When Zr3Ti3Ge2Si [P-62m] is calculated with HSE06, the electronic density of states near the Fermi level (within about 0.2 eV) is 0.429 states/eV per atom.
When Pd8Sb2S [C2/m] is calculated with r2SCAN, the Pd 4d partial density of states at the Fermi level per eV per Pd atom is 0.27, the Sb 5s partial density of states at the Fermi level per eV per Sb atom is 0.092, the Sb 5p partial density of states at the Fermi level per eV per Sb atom is 0.36 and the S 3p partial density of states at the Fermi level per eV per S atom is 0.35.
When a Hf-on-Co substitution (Hf_Co) in Heusler MnCo2Si [Fm-3m] (on 1 of 16 sublattice sites) is calculated with r2SCAN, the ΔE_sub is 2.20 eV.
When Zr2TiSe4S2 [C2/m] is calculated with r²SCAN+D3(BJ), the lowest zone-centre optic mode frequency (negative when imaginary) is 33.91 cm-1.
We ran r²SCAN+U on Ba2BiFeO5 [Cmc21] and found that its hole eff. mass (a direction) is 2.8 m₀, its effective mass of holes in the c direction is 7.4 m₀ and its hole effective mass along [010] is 26 m₀.
When chromium diiodide [C2/m] is calculated with r²SCAN+U+rVV10 shifted to the HSE06 gap, the calculated onset–gap separation (E_onset − E_gap) is 0.12 eV, the threshold energy for direct absorption of 10 per micrometer is 3.80 eV, the 589 nm absorption coefficient due to k-conserving transitions is 0.00 per μm and the ideal solar cell efficiency η (thickness L = 0.5 μm, direct absorption) is 9.9 %.
We ran r2SCAN on Sc3NiAl3Sn2 [P-62m] and found that its Ni–Al nearest-neighbor distance is 2.55 Å, its Sc–Ni nearest-neighbor distance is 2.67 Å and its Al–Sn nearest-neighbor distance is 2.80 Å.
We ran r²SCAN shifted to the HSE06 gap on EuYbH2Br2 [P4mm] and found that its long-wavelength refractive index is 2.06, its electronic dielectric constant is 4.26, its 589 nm refractive index is 2.18, its birefringence in the long-wavelength limit is 0.053, its birefringence at 589 nm is 0.071 and its threshold energy for direct absorption of 1 per micrometer is 2.62 eV.
We ran r²SCAN+rVV10 on marcasite-type ruthenium diantimonide and found that its formation enthalpy is -0.30 eV/atom. Experiment gives it a formation enthalpy of -50.39 kJ/mol (powder, high-temperature direct synthesis calorimetry).
When wurtzite-derived Mg2PN3 (-1% uniaxial strain parallel to [001]) is calculated with HSE06+BSE, the lowest direct exciton binding energy is 0.590 eV and the n_BSE(589 nm) is 2.091.
We ran AM05 on CrRu2Ga [Fm-3m] and found that its electronic density of states near the Fermi level (within about 0.2 eV) is 0.860 states/eV per atom, its average Fermi velocity is 1.879 10⁵ m/s, its spin polarization ratio near the Fermi energy is 85.34 % and its largest single-site spin moment (m_max) is 1.354 μB.
We ran HSE06 on Na2TiTeO6 [R3] and found that its volume per atom is 12.4 Å^3/atom.
We ran r²SCAN+U+rVV10 on CuTcBr6 [C2/m] and found that its largest spin magnetic moment in an atom-centered sphere is 2.08 μB.
We ran r2SCAN on a (010) slab of orthorhombic-I hafnium dioxide (thickness t = 10.0 Å) and found that its specific surface energy is 2.06 J m-2.
When Cs2TeAt6 [Fm-3m] is calculated with r²SCAN+rVV10, the conduction-band density-of-states effective mass is 0.44 m₀, the CB effective density of states at 300 K is 7.4e+18 per cm³, the splitting between the lowest and second-lowest conduction bands is 1.62 eV, the hole effective mass is 0.98 m₀, the hole DOS effective mass is 3.7 m₀ and the valence band effective density of states Nv at 300 K is 1.8e+20 per cm³.
We ran r²SCAN+rVV10 on amorphous Ge30Sb18Te52 (remark: a learned potential made the glass) and found that its volumetric mass density is 5.683 g/cc, its elastic modulus (E) is 25.6 GPa, its mean number of nearest neighbours is 2.87, its average bond length is 2.786 Å and its E_form is 0.0439 eV/atom.